Computed values

Task: estimate the r2SCAN+U result for Li₂CrO₃ (space group C2/c).
Answer: density 3.19 g/cm3 and energy relative to the most stable decomposition products 3 meV atom⁻¹

Task: estimate the r2SCAN+rVV10, from the optical spectrum result for NaLi2Ni2N2 (space group Cmmm).
Answer: Drude plasma frequency 5.15 eV

Q: What does PET-OMat-S (machine-learned potential) give for B2 TiRu (+3% (110) biaxial strain, out-of-plane dimension fixed) (remark: without LO-TO splitting)?
A: The top zone-centre optical mode is 187 cm⁻¹.

Q: What does G0W0@r2SCAN give for InGaSe₃ (space group Cc)?
A: The min. E_g^dir (G0W0, r2SCAN start) is 2.07 eV and the E_g,dir − E_g (G0W0 on r2SCAN) is 0.00 eV.

Q: What does DFT-r2SCAN give for GaCrSe₂ (space group R3̄m) (remark: the magnetic order is undecided)?
A: The maximum on-site magnetic moment is 3.11 μ_B, the net magnetization is 0.44 T, the magnitude of the spin polarisation P at the Fermi energy is 86 % and the energetic preference for ferromagnetism over the lowest-lying alternative ordering is 0.0 meV per magnetic atom.

Task: estimate the DFT-r2SCAN result for TiTaW₂ (space group P4/mmm).
Answer: density of states N(E) averaged over approximately E_F ± 0.2 eV 1.186 states/eV per atom, ⟨v_F⟩ 4.923 10⁵ m/s, G_VRH 65.14 GPa, Young's modulus E in the Hill approximation 178.5 GPa, C11 315.8 GPa and C12 178.5 GPa

Q: What does PBE+SOC give for ZnIn2 (space group Fm-3m)?
A: The E_f is 0.0 eV atom⁻¹.

Task: estimate the DFT-PBE result for YIrGa (space group Pnma).
Answer: bulk elastic modulus 123 GPa

Q: What does PET-OMat-S (machine-learned potential) give for NbTiCN (space group P3m1)?
A: The C44 is 110.8 GPa, the Poisson's ratio from the Hill-averaged bulk and shear moduli is 0.274, the longitudinal sound velocity v_l (polycrystalline) is 8.064 km s⁻¹, the v_t (polycrystal) is 4.497 km s⁻¹ and the Debye temperature Θ_D from the average sound velocity is 669.5 K.
In the lab, NbTiCN (alloy, Fm-3m) shows a Poisson's ratio of 0.22 (sound velocity).

Task: estimate the r2SCAN+D3(BJ) result for Ba₂TeS (space group P4/mmm).
Answer: calculated band-gap energy 2.1 eV

Task: estimate the DFT (LDA) result for rock-salt RbF (space group Fm3̄m).
Answer: volume per atom 20 Å^3/atom
Experimentally, it has a volume of 22.43 Å³/atom (diffraction).

Task: estimate the r2SCAN+rVV10 result for KOH·2H2O (space group P4mm).
Answer: density 1.96 g/cm3, energy relative to the most stable decomposition products -5 meV atom⁻¹ and atomisation energy per atom 3.61 eV atom⁻¹

Q: What does DFT-PBEsol give for CsLaS₂ (space group R3̄m)?
A: The CBM effective mass is 0.55 m0.

Q: What does DFT-PBEsol give for D022 NbAl3 (space group I4/mmm) (compare: elements)?
A: The PBEsol equilibrium volume is 15.66 Å^3/atom and the formation energy calculated with the PBEsol functional is -0.424 eV atom⁻¹.

Q: What does DFT (LDA) give for Ge₂Ga₂Te₅ (space group P3̄m1) (+2% (0001) biaxial strain, out-of-plane dimension fixed) (remark: doubtful)?
A: The density of states N(E) averaged over approximately E_F ± 0.2 eV is 0.373 states/eV per atom and the strain energy per atom is 7.012 meV atom⁻¹.

Q: What does r2SCAN+rVV10 give for CrSCl (space group Imma)?
A: The density is 3.34 g/cm3, the energy relative to the most stable decomposition products is 279 meV atom⁻¹ and the atomisation energy per atom is 3.73 eV atom⁻¹.

Q: What does DFT-HSE06 give for TlBiF₆ (space group R3̄)?
A: The calculated band-gap energy is 2.9 eV.

Task: estimate the SevenNet-l3i5 (machine-learned potential) result for FeCoB₂ (space group Pmn2₁).
Answer: volume per atom 8 Å^3/atom

Q: What does optB88-vdW give for WMoAgAl₅ (space group P4/mmm) (biaxially strained by +2.4% in the (100) plane)?
A: The density of states N(E) averaged over approximately E_F ± 0.2 eV is 0.224 states/eV per atom, the strain energy per atom is 10.83 meV atom⁻¹ and the average in-plane stress (σ_xx + σ_yy)/2 (tensile > 0) is 4.391 GPa.

Q: What does r2SCAN+U give for LuMgV₂O₆ (space group Pc)?
A: The E_f is -3.0 eV atom⁻¹.

Q: What does optB86b-vdW give for GeAs (space group P6₃/mmc)?
A: The volume per atom is 24 Å^3/atom.

Q: What does DFT-PBE give for fluorite CaF₂(111) (9.6 Å thin film)?
A: The calculated minimum vertical band gap is 6.798 eV.
When bulk CaF2 (Fm-3m) is measured, the smallest direct gap is 12.1 eV (far-UV reflectance).

Q: What does DFT-r2SCAN give for TlCo₂SbO₆ (space group P312)?
A: The density is 6.09 g/cm3, the energy relative to the most stable decomposition products is 29 meV atom⁻¹ and the atomisation energy per atom is 4.44 eV atom⁻¹.

Task: estimate the r2SCAN+rVV10 result for CdAl₂SiAs₄ (space group I4̄2m).
Answer: calculated minimum direct band gap 1.79 eV